DFT results

According to r2SCAN+rVV10, a random alloy of In0.244Al0.756Sb (F-43m) has a volume of 30.4 Å³/atom.
At the PBEsol level, BaLaGa2O6 (Fm-3m, cubic) shows a formation energy of -2.35 eV/atom.
When AlN (P63mc) is measured, the cohesive energy is 5.85 eV per atom (with the zero-point energy taken out). When AlN (hexagonal, P63mc) is measured, the density is 3.26 g/cm³ (theoretical). According to r²SCAN, wurtzite AlN (P63mc) (no spin) has a density of 3.27 g/cm³ and a cohesive energy of 5.82 eV/atom.
According to r2SCAN+rVV10, harmonic, LiCaAs (P6_3/mmc, hexagonal) has a lowest optical phonon at Γ (negative if imaginary) by r2SCAN of 77 cm⁻¹, a highest phonon at Γ without the LO shift by r2SCAN of 442 cm⁻¹, a lowest phonon among the waves that double the cell (negative if imaginary) by r2SCAN of -71 cm⁻¹, a most imaginary phonon (negative, or 0 if there is none) by r2SCAN of -71 cm⁻¹ and a top of the phonon spectrum by r2SCAN of 465 cm⁻¹.
At the r2SCAN+U level, MgMnO(AsO4) (P2_12_12_1, orthorhombic) shows an effective density of valence states at 300 K of 2.7e+19 per cm³, a distance to the next valence band of its spin of 0.19 eV and a distance to the valence top of the other spin of 1.25 eV.
According to rVV10, TiPt3S8 (P-3m1, trigonal) has a lowest optical phonon at the zone centre (negative if imaginary) of 23.57 cm⁻¹.
At the HSE06 level, the (001) surface of Bi2Ge2O7 (C2/m) (ending in half a plane of Bi over 3 O, from the bulk band edges) shows a surface electron affinity of 1.39 eV.
At the r²SCAN level, monoclinic copper germanium sulfide (biaxial ε∥ = +1.5%, (010) plane) shows a lowest optical phonon at the zone centre (negative if imaginary) of 68.21 cm⁻¹.
According to r²SCAN, Sr2C3(100) surface (Fdd2, orthorhombic) (top layer SrC, then C) has a work function of 2.22 eV.
According to PBEsol+U+SOC, ordered Sr5Mg0.5Cd0.5 (I4/mmm, tetragonal) has a density of states within about 0.4 eV of the Fermi level of 1.236 states/eV per atom.
At the HSE06 level, Ge substituting for B (Ge_{B}) in BaBPO5 (barium borophosphate) (P3_221, trigonal) shows a transition level above valence band (+1/-1) of 3.68 eV and a transition level below conduction band (+1/-1) of 3.85 eV.
According to HSE06, Eu2VF8 (P-1, triclinic) has a computed least direct gap of 0.27 eV.
At the r2SCAN+rVV10 level, Ga3P4 (P6_3/mmc, hexagonal) shows a formation energy of -0.11 eV/atom.
According to r2SCAN+D3(BJ), Sb substituting for Ta (Sb_{Ta}) (site 1 of 3) in 4H(a)-tantalum diselenide (1 of 12 replaced) has a lattice constant a of 3.486 Å, a lattice constant c of 25.66 Å, a mean distance from the doped site to its 6 nearest neighbours of 2.784 Å and a change in volume per atom of 2.315 %.
According to r²SCAN, Co4Pd3Ni3 (P3m1, trigonal) (under uniaxial strain of +2% in the [11-20] direction) has a magnetic moment of 1.10 μB/atom.
At the r²SCAN level, half-Heusler MgPtSb (F-43m) (-0.5% biaxial strain in the (110) plane) shows a lowest optical phonon at the zone centre (negative if imaginary) of 134.4 cm⁻¹.
According to HSE06, Hf2TiSiGe (Cm, monoclinic) has a formation energy of -0.69 eV/atom.
According to r2SCAN+rVV10, the (010) surface of PbS (Cmcm) (ending in Pb over S) has an outer atoms move out from slab middle (Pb) of 0.00 Å.
According to r²SCAN, Rb3InO3 (C2/m, monoclinic) has an electron density of states mass of 0.42 m_e, an effective density of conduction states at 300 K of 6.8e+18 per cm³, a distance to the next conduction band of 2.48 eV, a hole mass of 19 m_e, a hole density of states mass of 15 m_e and an effective density of valence states at 300 K of 1.4e+21 per cm³.
According to r2SCAN+rVV10, kagome CsTi3Bi5 has a states at the Fermi level of 0.51 per eV per atom.
According to HSE06 + SOC, holes in CaSnSeS (Pmm2, orthorhombic) has a highest power factor over relaxation time (300 K) of 2.7 ×10¹⁰ W/(m K² s), a highest power factor over relaxation time (600 K) of 13 ×10¹⁰ W/(m K² s) and a highest power factor over relaxation time (900 K) of 32 ×10¹⁰ W/(m K² s).
According to r2SCAN+rVV10, LaOS (Cmce, orthorhombic) has a magnetic moment of 0.00 μB/atom.
At the r²SCAN level, V4MoIr5 (P4/mmm, tetragonal) shows a states at Fermi level with spin-orbit coupling of 0.77 per eV per atom.
According to r²SCAN, Ca2AuZn5 (Cmcm, orthorhombic) has a computed band gap with spin-orbit coupling of 0.00 eV.
At the r²SCAN level, MgNiAl9 (P6_3/mmc, hexagonal) shows an absorption of a small sphere in water (400 to 700 nm) of 6.8 μm²/μm³ and an absorption of a small sphere in water (700 to 1350 nm) of 2.5 μm²/μm³.
According to r2SCAN + SOC, electron carriers in ordered Ga0.5Al1.5O3 (P-1, triclinic) has a highest power factor over relaxation time (300 K) of 2.5 ×10¹⁰ W/(m K² s), a highest power factor over relaxation time (600 K) of 7.0 ×10¹⁰ W/(m K² s) and a highest power factor over relaxation time (900 K) of 13 ×10¹⁰ W/(m K² s).
At the r²SCAN level, Ca7Cu16MoS16 (C2/m, monoclinic) (remark: the magnetic order is undecided) shows a magnetic moment of 0.10 μB/atom.
At the r²SCAN level, strontium hexaaluminate (SrAl12O19) shows a density of 4.03 g/cm³, an energy above competing phases of -5 meV/atom and a cohesive energy of 6.41 eV/atom.
At the r²SCAN level, NaCuMn3Se4 (P-43m) shows a shear modulus of 9 GPa and a Young's modulus of 25 GPa.
At the r²SCAN level, IrP3O9 (P-1, triclinic) (at T = 600 K) shows a median free path (heat carriers) of 17 nm, a median speed (heat carriers) of 2.8 km/s and a median lifetime (heat carriers) of 5.4 ps.
At the r2SCAN+rVV10 level, La5RuTe2(010) surface (Pbam, orthorhombic) (top layer La, then Te) shows a work function of 2.80 eV.
At the r2SCAN+U level, Cu2NiF8 (P2_1/c, monoclinic) shows an energy above hull of 95 meV/atom and a density of 4.36 g/cm³.